DFT results

According to PBEsol, antifluorite Li2S (Fm-3m) (+3% shear strain between [110] and [001]) has a longitudinal sound velocity vl (polycrystalline) of 7.170 km s⁻¹, a transverse sound velocity vt of the polycrystalline aggregate of 4.458 km s⁻¹ and a Debye temperature from elastic constants of 592.3 K.

At the PBEsol level, half-Heusler YNiBi shows a longitudinal sound velocity vl (polycrystalline) of 4.255 km s⁻¹, a transverse sound velocity vt of the polycrystalline aggregate of 2.468 km s⁻¹ and a Debye temperature from elastic constants of 292.1 K.

At the PBE level, ScInAl2O6 (R3) shows a longitudinal sound velocity vl (polycrystalline) of 7.755 km s⁻¹, a transverse sound velocity vt of the polycrystalline aggregate of 4.374 km s⁻¹ and a Debye temperature from elastic constants of 665.6 K.

Measurements on CsBr (Pm-3m) find a longitudinal speed of sound of 2.464 km/s (CsCl structure, polycrystal, derived from elastic constants and density, VRH average), a transverse speed of sound of 1.408 km/s (CsCl type, single crystal, 298 K, Hill average of single-crystal constants, ultrasonic pulse) and a Debye temperature of 148.8 K (from elastic constants, elastic constants at 4.2 K). At the PBEsol level, B2 CsBr shows a longitudinal sound velocity vl (polycrystalline) of 2.486 km s⁻¹, a transverse sound velocity vt of the polycrystalline aggregate of 1.435 km s⁻¹ and a Debye temperature from elastic constants of 140.7 K.

In experiments on C (Fd-3m), the longitudinal speed of sound is 18000 m/s (diamond), the transverse speed of sound is 12.31 km/s (cubic, 298 K, quasi-isotropic) and the Debye temperature is 1860 K (diamond, 3-layer polytype, calorimetric, fitted where Cm = half of 3R). According to LDA, cubic diamond (C) has a longitudinal sound velocity vl (polycrystalline) of 18.15 km s⁻¹, a transverse sound velocity vt of the polycrystalline aggregate of 12.25 km s⁻¹ and a Debye temperature from elastic constants of 2250 K.

Measurements on unstrained BN (wurtzite, P63mc) find a longitudinal speed of sound of 16000 m/s (orientational average, inelastic X-ray scattering), a transverse speed of sound of 11450 m/s (orientational average, inelastic X-ray scattering) and a Debye temperature of 1400 K (300 K). At the PBEsol level, w-BN (P63mc) (-3.6% biaxial strain in the (10-10) plane) shows a longitudinal sound velocity vl (polycrystalline) of 16.83 km s⁻¹, a transverse sound velocity vt of the polycrystalline aggregate of 10.73 km s⁻¹ and a Debye temperature from elastic constants of 1988 K.

In experiments on unstrained AlP (F-43m), the Debye temperature is 687 K (300 K). At the PBEsol level, zinc-blende AlP (F-43m) (+1% biaxial strain in the (001) plane) shows a longitudinal sound velocity vl (polycrystalline) of 7.875 km s⁻¹, a transverse sound velocity vt of the polycrystalline aggregate of 4.435 km s⁻¹ and a Debye temperature from elastic constants of 535.7 K.

Experiment gives CdO (Fm-3m) a Debye temperature of 415 K (cubic). At the PBEsol level, rocksalt CdO shows a longitudinal sound velocity vl (polycrystalline) of 5.089 km s⁻¹, a transverse sound velocity vt of the polycrystalline aggregate of 2.450 km s⁻¹ and a Debye temperature from elastic constants of 348.5 K.

At the PBEsol level, AlBN2 (R3m) ((11-20) in-plane biaxial strain of -1%) shows a longitudinal sound velocity vl (polycrystalline) of 11.61 km s⁻¹, a transverse sound velocity vt of the polycrystalline aggregate of 6.483 km s⁻¹ and a Debye temperature from elastic constants of 1070 K.

According to PET-OMAD-S (machine-learned potential), TaO (Pm-3m) has a longitudinal sound velocity vl (polycrystalline) of 5.915 km s⁻¹, a transverse sound velocity vt of the polycrystalline aggregate of 3.335 km s⁻¹ and a Debye temperature from elastic constants of 479.3 K.

According to PBEsol, GaB2N2P (I-4m2) ((001) in-plane biaxial strain of +3.6%) has a longitudinal sound velocity vl (polycrystalline) of 9.297 km s⁻¹, a transverse sound velocity vt of the polycrystalline aggregate of 5.731 km s⁻¹ and a Debye temperature from elastic constants of 873.7 K.

At the PBEsol level, ZnSiN2 (R-3m) ((11-20) in-plane biaxial strain of +1%) shows a longitudinal sound velocity vl (polycrystalline) of 8.145 km s⁻¹, a transverse sound velocity vt of the polycrystalline aggregate of 4.417 km s⁻¹ and a Debye temperature from elastic constants of 714.3 K.